Computed values

| crystal | symmetry | functional | remark | result | expt. |
|---|---|---|---|---|---|
| NaCl-type thorium monoselenide | - | r²SCAN | - | volume 26.2 Å³/atom | volume = 25.19 Å³/atom (diffraction) |
| orthorhombic Th2B2C3 | Pnnm, no. 58 | r²SCAN | - | mean phonon frequency (Th) 112 cm-1; mean phonon frequency (B) 615 cm-1; mean phonon frequency (C) 543 cm-1 | - |
| tetragonal TaCaGe | P4/nmm, no. 129 | r²SCAN | - | volume 22.0 Å³/atom | - |
| trigonal Nb2SeS3 | P3m1, no. 156 | r²SCAN+rVV10 | - | absorption of a small sphere in water (400 to 700 nm) 6.2 μm²/μm³; absorption of a small sphere in water (700 to 1350 nm) 3.3 μm²/μm³ | - |
| rhombohedral ZrBa4O6 | R-3c, no. 167 | r²SCAN | - | bulk modulus 83 GPa | - |
| trigonal SnTi2S6 | P-3m1, no. 164 | B3LYP | - | theoretical band gap 1.41 eV | - |
| orthorhombic SnGaFe2Mn4 | Pmmm, no. 47 | vdW-DF-cx | doubtful: it includes the strain energy of another functional's geometry | energy of formation 0.12 eV/atom | - |
| cubic aluminum (111)/orthorhombic AlGaN2 (100) [wurtzite (11-20)] | - | r²SCAN+rVV10 | this method failed a lab check: work of separation | work of separation 2.14 J/m² | - |
| As18Sb27Se55 glass | - | r²SCAN+rVV10 | a learned potential made the glass | electronic dielectric constant 10.6; static dielectric constant 27.0 | - |
| Ag4Cl3Br | Pm-3m | AM05 | - | static permittivity 15.5 | - |
| monoclinic Gd5S7 | C2/m, no. 12 | r²SCAN+rVV10 | - | density 5.99 g/cm³; energy above competing phases 5 meV/atom; cohesive energy 5.96 eV/atom; states at Fermi level 0.14 per eV per atom | - |
| trigonal Li5B3C11F2 | P3, no. 143 | HSE06 | - | net moment 0.00 μB/atom | - |